BaYF5 (P4/mmm) | HISS | calculated band gap: 9.79 eV
SrCd2Ga2 (I4/mmm) | HSE | calculated band gap: 0.00 eV
Sb5Ga2P6As (R3m) | r²SCAN | calculated band gap: 0.00 eV
SrCa2O3 (P-3m1) | HSE | calculated band gap: 4.96 eV
InAlSb2 (R3m) | MS1 | calculated band gap: 0.65 eV
KBaBO3 (C2/m) | DD-r²SCANH+SOC | calculated band gap: 6.95 eV
(010) MnAlB surface (C2/m), 4.4 Å thin film | GGA-PBEsol | calculated band gap: 0.00 eV
GaBr2I (C2/m) | DD-RSH-CAM | calculated band gap: 3.60 eV
KCu2TaSe4 (Ama2) | DD-r²SCANH with spin-orbit coupling | calculated band gap: 2.91 eV
Ta2NbMn9 (P1) | r²SCAN | calculated band gap: 0.00 eV
Ag3FeO4 (I-42m) | HSE | calculated band gap: 0.00 eV
ZnInO(PO4) (C2/c) | HSE | calculated band gap: 4.67 eV
Tb2CoOs3 (R-3m) | r²SCAN (remark: 4f levels left out) | calculated band gap: 0.00 eV
YAgO2 (R-3m) | GW (G0W0 from r²SCAN) | calculated band gap: 4.29 eV
AgIn5S8 (C2) | r²SCAN+rVV10 | calculated band gap: 0.96 eV; vs measured: AgIn5S8 (alloy, Fd-3m): band gap 1.9 eV (20 K, optical absorption edge)
Mg4IrCu (P4/mmm) | r²SCAN-L | calculated band gap: 0.00 eV
Cu3Te2 (R32), in the unit cell of Pd3Te2 | LDA (VWN) | calculated band gap: 0.00 eV
PbHg3S3Te (R3m), on the lattice of PbCd3S3Te | PBEsol+D3 (remark: doubtful: the gap is so narrow that the bands may be crossed or inverted) | calculated band gap: 0.02 eV
Be2CdZn2S5 (R3m), +3% biaxial strain in the (11-20) plane | M06-SX | calculated band gap: 2.96 eV
LaMnRuP2 (I-4m2) | HISS | calculated band gap: 0.00 eV
BaCaZnIn (F-43m) | r²SCAN | calculated band gap: 0.00 eV
vacancy-ordered layered perovskite caesium bismuth bromide | HSE | calculated band gap: 3.12 eV; vs measured: optical gap 2.62 eV (powder, absorption edge)
Be4Al4C5 (P-3m1) | HSE | calculated band gap: 1.87 eV
YCo4Sn12 (Im-3) | r²SCAN | calculated band gap: 0.00 eV